First-principles data

At the DFT-r2SCAN level, TiV₅W₄ (P4/mmm, #123) shows a resistivity times mean free path along worst axis of 16.8 ×10⁻¹⁶ Ω m² and a spin polarisation of current of 4 %.

At the DFT-r2SCAN level, Sc₂CoGe₃ (Cm, #8) shows a field gradient Vzz (Co) of -2.16 ×10²¹ V/m², a field gradient's asymmetry (Co) of 0.52, a quadrupole coupling size (Co) of 21.9 MHz and a highest NQR line (Co) of 4.56 MHz.

At the DFT-r2SCAN level, Ba₆PtO₅ (C2/m, #12) shows an energy above hull of 86 meV/atom, a cohesive energy of 5.04 eV/atom, a density of 6.59 g/cm³ and a formation energy with spin-orbit coupling of -2.346 eV/atom.

At the r2SCAN with HSE06 band edges level, interstitial O in monoclinic GaAlO3 (C2/m) (in the growth that favours it most) shows a formation energy with Fermi level at valence band top (charge +2) of 2.44 eV, a formation energy with Fermi level at valence band top (charge +1) of 2.19 eV, a formation energy with Fermi level at valence band top (charge 0) of 3.45 eV, a formation energy with Fermi level at valence band top (charge -1) of 6.99 eV and a formation energy with Fermi level at valence band top (charge -2) of 10.06 eV.

At the DFT-r2SCAN level, ZrRh (Pm-3m) shows a plasma frequency of 6.97 eV, a rms Fermi velocity of 5.97 ×10⁵ m/s and a resistivity times mean free path of 6.19 ×10⁻¹⁶ Ω m².

At the r2SCAN+rVV10 level, GdBr₂F (P6₃/mmc, #194) shows an electrons per atom (filled shells, F 2p) of 5.5 and a band centre from the valence band top (filled shells, F 2p) of -4.92 eV.

At the r2SCAN+rVV10 level, In2SbP (Cm) shows an electron effective mass of 0.04 electron masses.

According to r2SCAN+rVV10, K₂SnSe₃ (P-1, #2) has an elastic constant (C11) of 33.9 GPa, an elastic constant (C12) of 7.6 GPa, an elastic constant (C13) of 7.8 GPa, an elastic constant (C22) of 33.6 GPa, an elastic constant (C23) of 15.9 GPa and an elastic constant (C33) of 28.4 GPa.

At the r2SCAN+rVV10 level, K₂Zn₂Te₂S (C2/m, #12) shows a hole mass (along b) of 0.24 m_e, a hole mass (at 9° from [10−1]) of 3.7 m_e and a hole mass (at 24° from [101]) of 6.3 m_e.

According to DFT-r2SCAN, LiY4ZnAl2 (R-3m) has a field gradient's asymmetry (Al) of 0.00, a quadrupole coupling size (Al) of 0.888 MHz and a highest NQR line (Al) of 0.266 MHz.

At the r2SCAN+rVV10 level, the ZnTe(100) (F-43m)/KGa₃(112) (I-4m2) interface shows a work of separation of 0.657 J/m², a shortest distance across of 2.45 Å and an interface dipole of 0.900 eV.

At the DD-RSH-CAM level, a cobalt interstitial in 4H-SiC shows a mean phonon energy (hole capture at charge 0) of 83 meV.

According to r2SCAN + SOC, p-type transport in LaCuOTe (P4/nmm, #129) has a highest power factor over relaxation time (with a coefficient of at least 100 microvolt per K, 600 K) of 13 ×10¹⁰ W/(m K² s).

According to DFT (LDA), a magnesium substitutional on gallium (next to 3 N) in Ga₄N₃As (Cm, #8) (substitution level 1/16) (remark: doubtful: it includes the strain energy of another functional's geometry) has a substitution energy of -0.7 eV.

At the MACE-MPA-0 (machine-learned potential) level, NbMoCo₂ (Cmmm, #65) shows a lowest optical phonon at the zone centre (negative if imaginary) of 54.58 cm⁻¹.

At the DFT-HSE06 level, Sr₂MnMoO₆ (P1, #1) shows a sizes of the largest moments within atomic spheres (Mn) of 4.07 μB and a sizes of the largest moments within atomic spheres (Mo) of 0.47 μB. Experimentally, Sr2MnMoO6 (P21/c) has an ordered moment of 4.17 μB (for Mn, 1.8 K, neutron powder diffraction).

According to r2SCAN + SOC, p-type transport in SiAsTe₃ (R-3, #148) (remark: The undoped crystal's own electrons and holes change the coefficient by 10 μV/K or more up to 10¹⁸ per cm³ at 600 K and up to 10¹⁹ at 900 K, and the second set's often at heavier doping and lower temperature too. Those values hang on the gap, and on giving electrons and holes the same relaxation time. r2SCAN usually makes a gap too narrow. HSE06 gives these bands a gap of 0.89 eV) has a Seebeck coefficient at 300 K (doping 1e+18 per cm³) of 548 μV/K, a Seebeck coefficient at 300 K (doping 1e+19 per cm³) of 350 μV/K, a Seebeck coefficient at 300 K (doping 1e+20 per cm³) of 156 μV/K and a Seebeck coefficient at 300 K (doping 1e+21 per cm³) of 34 μV/K.

At the r2SCAN+rVV10 level, CaLa₂ZnN (P4/mmm, #123) shows a volume of 25 Å³ per atom.

According to DFT-r2SCAN, SrAu₂Zn₃ (P6/mmm, #191) has a shear modulus of 30.7 GPa, a Young's modulus of 81.8 GPa, a Poisson ratio of 0.33, a density of 9.65 g/cm³, a hydrostatic bulk modulus of 79.3 GPa and a universal anisotropy index of 0.12.

According to DFT-r2SCAN, Mn4AuGaN2 (P-6m2) has a field gradient Vzz (Ga) of -11.1 ×10²¹ V/m², a field gradient's asymmetry (Ga) of 0.19, a quadrupole coupling size (Ga) of 45.8 MHz, a highest NQR line (Ga) of 23.1 MHz and a field gradient Vzz (N) of 0.51 ×10²¹ V/m².

At the DFT-r2SCAN level, Zr₂Ni₃Pt₃ (Pmmm, #47) (remark: metallic, and in good metals electrons carry most of the heat) shows a bulk over shear modulus of 2.23, a longitudinal sound speed of 5.05 km/s, a transverse sound speed of 2.67 km/s, a mean sound speed of 2.99 km/s, a Debye temperature of 363 K and a minimum lattice thermal conductivity of 0.97 W/(m K).

At the DFT-r2SCAN level, RbHgF₂ (Pm, #6) shows an electron mass (at 19° from the normal to the bc plane) of 0.58 m_e, an electron mass (along b) of 0.92 m_e and an electron mass (at 19° from c) of 1.9 m_e.

According to r2SCAN+rVV10, Ag(NH₃)Br (P2₁/m, #11) has a field gradient Vzz (Br) of 13.0 ×10²¹ V/m², a field gradient's asymmetry (Br) of 0.57, a quadrupole coupling size (Br) of 97.3 MHz and a highest NQR line (Br) of 51.2 MHz.

At the DFT-r2SCAN level, Cu₆ZrWS₈ (F-43m, #216) shows a bulk modulus of 43 GPa.

According to DFT-r2SCAN, HoVO4 (I41/amd) has a field gradient Vzz (V) of -4.12 ×10²¹ V/m², a field gradient's asymmetry (V) of 0.00, a quadrupole coupling size (V) of 5.17 MHz, a highest NQR line (V) of 1.11 MHz, a field gradient Vzz (O) of 1.93 ×10²¹ V/m² and a field gradient's asymmetry (O) of 0.74.

According to DFT-HSE06, Cd₃BeSe₄ (I-42m, #121) has a calculated band gap of 2.1 eV.

According to r2SCAN+rVV10, MnNi₂Al₄ (R-3m, #166) has a magnetic moment of 0.5 μB per atom.

According to r2SCAN+U+rVV10, the (010) facet of Cu₂WO₄ (C2/c, #15) (on: cation) has an adsorption energy of CO on a metal or metalloid ion of -0.78 eV, an adsorption energy of H2O on a metal or metalloid ion of -0.79 eV and an adsorption energy of CO on a metal or metalloid ion less that of H2O of 0.01 eV.

According to r2SCAN+rVV10 with HSE06 band edges, a film of PdHg(110) (P4/mmm) on Al₂O₃(100) (C2/m) (remark: this method failed a lab check: a barrier's change between two metals on one substrate) has an electron barrier of 2.63 eV and a hole barrier of 4.01 eV.

At the DFT-r2SCAN level, Ag₂Cu(NO₃)₄ (P-1, #2) shows an effective density of valence states at 300 K of 1.9e+20 per cm³, a distance to the next valence band of its spin of 0.03 eV and a distance to the valence top of the other spin of 0.19 eV.

At the DFT-r2SCAN level, Sr₂MgNi₃Ge₄ (P-4m2, #115) shows a unscreened plasma energy of free electrons of 4.43 eV, a least unscreened plasma energy over polarisations of 3.34 eV, a lowest plasmon of 14.27 eV, a plasmonic quality −ε1/ε2 at 633 nm of 0.59, a sunlight absorbed by an opaque piece of 40 % and a daylight through a 10 nm film of 45 %.

At the DFT-r2SCAN level, Ir₆Al₂B (Fm-3m, #225) shows an elastic constant (C11) of 455 GPa, an elastic constant (C12) of 210 GPa and an elastic constant (C44) of 148 GPa.